First-principles data

formula  symmetry  observed  method  heat capacity at constant volume (50 K) [J/(mol K)]  heat capacity at constant volume (100 K) [J/(mol K)]  heat capacity at constant volume (200 K) [J/(mol K)]  heat capacity at constant volume (298 K) [J/(mol K)]  heat capacity at constant volume (600 K) [J/(mol K)]  heat capacity at constant volume (1000 K) [J/(mol K)]
Sr$_2$Cu$_2$HfS$_5$  C2/m  -  DFT-r2SCAN  76  151  213  232  245  248
ilmenite NaSbO$_3$  R$\bar{3}$  -  DFT-r2SCAN  12.5  38.0  74.0  94.0  115.0  121.0
Pb$_2$(SeO$_4$)F$_2$  C2/c  -  DFT-r2SCAN  65.7  115.2  162.0  184.5  210.6  218.7
Ba$_2$SrSb$_2$  P$\bar{3}$m1  -  r²SCAN+rVV10  78.5  109.5  120.5  123.0  124.0  124.5
garnet Li$_3$Nd$_3$W$_2$O$_{12}$  -  -  DFT-r2SCAN  56  142  288  374  460  484
Ba2YInO5  Cmc21  -  DFT-r2SCAN  45.9  101.7  166.5  193.5  216.0  221.4
SrLaAuTe$_3$  Pnma  -  r²SCAN+rVV10  88.8  128.4  144.0  147.0  148.8  149.4
Sr$_6$Mg$_{23}$  Fm$\bar{3}$m  -  DFT-r2SCAN  218  484  647  687  713  719
CuInF$_5$  C2/c  -  DFT-r2SCAN  34.3  79.1  128.1  149.1  167.3  171.5
Ba$_3$Al$_2$Ge$_2$  Immm  -  DFT-r2SCAN  81.2  130.2  158.9  167.3  172.9  173.6
MoTe2  P21/m  -  r²SCAN+rVV10  25.8  51.3  67.2  71.1  73.8  74.4
BaMn(PO4)2  P-3  -  r²SCAN+U  31  80  152  197  259  283
Sr4SbAsO  I4mm  -  r²SCAN+rVV10  74.9  126.0  156.8  165.9  172.2  173.6
Sr$_3$GdRhO$_6$  R$\bar{3}$c  -  DFT-r2SCAN  42  111  194  230  262  270
Ba$_3$NbP$_3$O  Pnma  -  r²SCAN+rVV10  67.2  120.8  164.8  180.8  194.4  197.6
double perovskite Ba$_2$LuRuO$_6$  -  -  DFT-r2SCAN  46  106  174  205  236  244
NaScP$_2$S$_6$  Fdd2  -  DFT-r2SCAN  54  117  183  212  238  245
B1 ScSe  -  -  DFT-r2SCAN  16.0  33.4  44.6  47.4  49.2  49.6
KClO$_3$ phase II  -  KClO3 (P21/m): heat capacity = 100.2 J/(mol K) (298 K)  DFT-r2SCAN  35.5  61.0  80.5  93.0  112.5  119.5
CaAgAs  P$\bar{6}$2m  -  DFT-r2SCAN  29.1  54.6  68.7  72.0  74.1  74.7
Ti3O5  C2/m  heat capacity = 154.8 J/(mol K) (298.15 K, evaluated compilation)  r²SCAN+U  12.8  51.2  116.0  150.4  184.8  193.6
defect chalcopyrite HgIn$_2$Te$_4$  -  -  r²SCAN+rVV10  95.9  143.5  165.2  170.1  173.6  174.3
Ca$_3$RhO$_6$  R$\bar{3}$  -  DFT-r2SCAN  22  75  158  198  234  244
SrSb$_2$O$_6$  P6$_3$/mcm  -  DFT-r2SCAN  27.9  68.4  128.7  165.6  206.1  217.8